At the r²SCAN level, PdGeF6 (space group R-3) shows a mean atomic volume of 12 Å3/atom.
According to OFR2, Ag2CuVTe4 (space group P-42m, no. 111) has a mean atomic volume of 29 Å3/atom.
At the r²SCAN level, CaCo2Zn (space group R3m, no. 160) shows a mean atomic volume of 18 Å3/atom.
At the r²SCAN level, TaV2 (space group Cmmm, no. 65) (under uniaxial strain of -0.8% in the [100] direction) shows a mean atomic volume of 15 Å3/atom. Measurements on unstrained TaV2 (Fd-3m) find a volume of 15.29 Å³/atom (diffraction).
At the r²SCAN level, LaCuS2 (space group Pmma, no. 51) shows a mean atomic volume of 25 Å3/atom. Experimentally, LaCuS2 (P21/c) has a volume of 20.86 Å³/atom (diffraction).
According to r²SCAN, MgScTi6N8 (space group Fm-3m) has a mean atomic volume of 10 Å3/atom.
At the GFN1-xTB (tight binding) level, SnGe (space group C2/m, no. 12) (-1.6% isotropic strain within the (001) plane) shows a mean atomic volume of 28 Å3/atom.
At the r²SCAN+rVV10 level, AgHg2GaSe4 (space group I-42m, no. 121) shows a mean atomic volume of 27 Å3/atom.
At the PBEsol level, Mg2STe (space group P3m1, no. 156) shows a mean atomic volume of 28 Å3/atom.
According to r²SCAN, Sr6YGa(BO3)6 (space group R-3, no. 148) has a mean atomic volume of 12 Å3/atom.
At the MACE-MPA-0 (machine-learned potential) level, La2Ru2SnSi (space group P4mm, no. 99) shows a mean atomic volume of 23 Å3/atom.
According to rev-vdW-DF2, TaNi3 (space group Pm-3m, no. 221) has a mean atomic volume of 12 Å3/atom. In the lab, TaNi3 (Pmmn) shows a volume of 12.34 Å³/atom (diffraction).
At the r²SCAN level, Li2TlCuCl4 (space group Cmcm, no. 63) shows a mean atomic volume of 21 Å3/atom.
At the PBEsol level, La5As4Sb (space group R-3m, no. 166) shows a mean atomic volume of 29 Å3/atom.
At the r²SCAN level, ScPdGa (space group Pnma) shows a mean atomic volume of 17 Å3/atom.
At the r²SCAN level, Ti3Rh5 (space group Cmmm, no. 65) shows a mean atomic volume of 14 Å3/atom. Measurements on Ti3Rh5 (Pbam) find a volume of 14.24 Å³/atom (diffraction).